Computed values

Formula & Symmetry & System & Functional & Remark & Result & experimental value \\
\hline
vacancy-ordered double perovskite Cs2GeCl6 & - & at the lattice parameters of Cs2SnCl6 & r²SCAN & - & mean nearest-neighbor separation 2.628 Å; average nearest-neighbor distance at the 6-coordinate Ge site 2.318 Å & - \\
PbCdSe2 & P-4m2, tetragonal & - & PBE & doubtful: the cell is unstable against strain in DFT & C11 45.70 GPa; C12 27.54 GPa; C13 33.75 GPa; C33 46.77 GPa; C44 -11.28 GPa & - \\
AlGa2N3 & P3m1, trigonal & neutral missing Ga atom (site 2 of 4), cell size N_atoms = 48 & PBEsol & - & total magnetization of the cell 2.996 μB; highest spin magnetic moment among all atomic sites 0.464 μB & - \\
ordered YBr0.5Cl2.5 & P2_1/m, monoclinic & - & r²SCAN+rVV10 & - & crystallographic density D_x 3.72 g/cc; E_hull (compound itself excluded from the hull) 33 meV/atom; E_coh per atom 4.66 eV atom⁻¹ & - \\
minrecordite ZnCaC2O6 & - & - & r²SCAN+D3(BJ)-ATM & - & static k value 9.3 & - \\
zinc-blende ZnS & F-43m & -0.75% uniaxial strain along [111] & PBEsol & - & lattice parameter a 5.345 Å; crystallographic density D_x 4.238 g/cc; mean nearest-neighbor separation 2.311 Å; shortest Zn–neighbor distance in the first coordination shell 2.311 Å; longest Zn–X distance (X = first-shell neighbor) 2.316 Å & unstrained ZnS (F-43m): a = 5.41 Å (quoted from Landolt-Börnstein); unstrained ZnS (sphalerite, F-43m): density 4.102 g/cm³ (293 K) \\
Ce4La3O10Te2 & I4mm, tetragonal & - & PBE & - & crystallographic density D_x 6.74 g/cc; E_hull (compound itself excluded from the hull) 11 meV/atom; E_coh per atom 6.67 eV atom⁻¹; DOS at E_F 0.84 per eV per atom & - \\
Ag3SCl & R3m, rhombohedral & - & r²SCAN+rVV10 & - & crystallographic density D_x 5.72 g/cc; E_hull (compound itself excluded from the hull) 162 meV/atom; E_coh per atom 2.95 eV atom⁻¹; DOS at E_F 0.19 per eV per atom & - \\